Simulation summary

r2SCAN+rVV10 run on MgZnTe₂ in #26 finished: energy above hull = 21 meV/atom, cohesive energy = 2.89 eV/atom, density = 4.66 g/cm³, formation energy with spin-orbit coupling = -0.752 eV/atom
r2SCAN+rVV10 run on Nb₂S in #129 finished: nearest neighbours (Nb–S) = 2.53 Å
r2SCAN+U+rVV10 run on RbCuRhCl₆ in #5 finished: electrons per atom (filled shells, Rb 4p) = 6.0, band centre from the valence band top (filled shells, Rb 4p) = -9.57 eV, electrons per atom (filled shells, Cu 3d) = 9.3, band centre from the valence band top (filled shells, Cu 3d) = -3.81 eV, electrons per atom (filled shells, Rh 4d) = 7.6, band centre from the valence band top (filled shells, Rh 4d) = -2.09 eV
r2SCAN + SOC run on Mg₆HfO₈ in #225, p-type carriers finished: highest power factor over relaxation time (300 K) = 26 ×10¹⁰ W/(m K² s), highest power factor over relaxation time (600 K) = 34 ×10¹⁰ W/(m K² s), highest power factor over relaxation time (900 K) = 37 ×10¹⁰ W/(m K² s)
DFT-r2SCAN run on Cu₅In in #12 finished: field gradient Vzz (In) = 2.35 ×10²¹ V/m², field gradient's asymmetry (In) = 0.30, quadrupole coupling size (In) = 43.9 MHz, highest NQR line (In) = 7.26 MHz
DFT-r2SCAN run on LiGe in #88 finished: interband ε2 (3 eV) = 17, interband ε2 (5 eV) = 8.8
DFT-r2SCAN run on Ba₂MoO₄ in #139 finished: shear modulus = 59 GPa, Young's modulus = 154 GPa
r2SCAN+rVV10 run on Li₂(NH₃)₈Te₂ in #2 finished: mean Bader charge (Li) = 0.89 e, mean Bader charge (N) = -1.22 e, mean Bader charge (H) = 0.39 e, mean Bader charge (Te) = -0.65 e
r2SCAN+rVV10 run on orthorhombic Zr₃AlN(001)/tetragonal PdHg(101) stack finished: work of separation = 2.90 J/m², shortest distance across = 2.44 Å, contact potential = -0.74 eV
DFT-r2SCAN run on Na₂AgCuF₆ in #14 finished: mean electron mass = 3.80 electron masses
r2SCAN+DMFT at 600 K with a fixed double counting run on Fe₆Al₂C in #225, double counting: fixed, bands: r2scan, kelvin: 600 finished: magnetic ions' share of the states at the poorer edge of the gap by DMFT, taken as 0 if there is no gap or a wide band sets it = 0.00 %
DFT-r2SCAN run on Cs4LiNp3O12 in Immm finished: nearest neighbours (Np–O) = 1.87 Å, nearest neighbours (Li–O) = 2.51 Å, nearest neighbours (Cs–O) = 3.12 Å
DFT-r2SCAN run on MoPd12Sn3 in P4/mmm finished: states at the Fermi level per eV per atom of its element (Mo 4d) = 1.52, states at the Fermi level per eV per atom of its element (Pd 4d) = 0.19, states at the Fermi level per eV per atom of its element (Sn 5s) = 0.025, states at the Fermi level per eV per atom of its element (Sn 5p) = 0.29
DFT-r2SCAN run on Ca2SiB2O7 in P-421m finished: hole mass (in the ab plane) = 6.5 m_e, hole mass (along c) = 9.9 m_e
DFT-PBEsol run on Pt₃Ni₅Ge₅Si₃ in #8 finished: density of states within about 0.4 eV of the Fermi level = 0.318 states/eV per atom
r2SCAN with HSE06 band edges run on Sr₆ScAl(BO₃)₆ in #148, vacant oxygen site (Va_{O}), 18f site at (0.01, 0.26, 0.19), most favorable growth conditions for the defect finished: formation energy with Fermi level in mid gap = 1.38 eV
r2SCAN+rVV10 run on Ba₂GaGeN in #11 finished: density = 5.39 g/cm³, energy above competing phases = -38 meV/atom, cohesive energy = 4.06 eV/atom
DFT-r2SCAN run on Mo₄MnSi₃ in #140 finished: mean Bader basin volume (Mo) = 14.5 Å³, mean Bader basin volume (Mn) = 10.9 Å³, mean Bader basin volume (Si) = 13.8 Å³
DFT-r2SCAN run on Ir (iridium) in #166 finished: nearest neighbours (Ir–Ir) = 2.52 Å
HSE06 + SOC run on CoSb₂ (cobalt diantimonide) in #58 finished: undoped Seebeck coefficient (a, 300 K) = 7 μV/K, undoped Seebeck coefficient (a, 600 K) = 14 μV/K, undoped Seebeck coefficient (a, 900 K) = 19 μV/K, undoped Seebeck coefficient (b, 300 K) = 1 μV/K, undoped Seebeck coefficient (b, 600 K) = -1 μV/K, undoped Seebeck coefficient (b, 900 K) = -7 μV/K
DFT-PBEsol run on HfSiC2 in P3m1 finished: lowest optical phonon at the zone centre (negative if imaginary) = 160.9 cm⁻¹, mean electronic relative permittivity = 11.84, long-wavelength refractive index (mean over directions) = 3.442
r2SCAN+U run on CsNi2CoO6 in Cmcm, temperature: 300 finished: lattice thermal conductivity along c at 300 K by the Boltzmann equation in r2SCAN+U = 1.14 W/(m K)
DFT-PBEsol run on CaV₂O₆ (calcium metavanadate) in #12 finished: shear modulus (Hill average) = 26.82 GPa, Young's modulus (Hill average) = 61.07 GPa, Poisson's ratio (Hill average) = 0.138, longitudinal speed of sound in a polycrystal = 4.599 km/s, transverse speed of sound in a polycrystal = 2.980 km/s, elastic Debye temperature = 398.8 K
DFT-PBEsol run on Cu2ZnSnSe4 in I-42m (remark: without LO-TO splitting) finished: top optical phonon = 223 cm⁻¹ [measured: Cu2ZnSnSe4 (I-4): highest zone-centre phonon = 236 cm⁻¹ (powder, Raman)]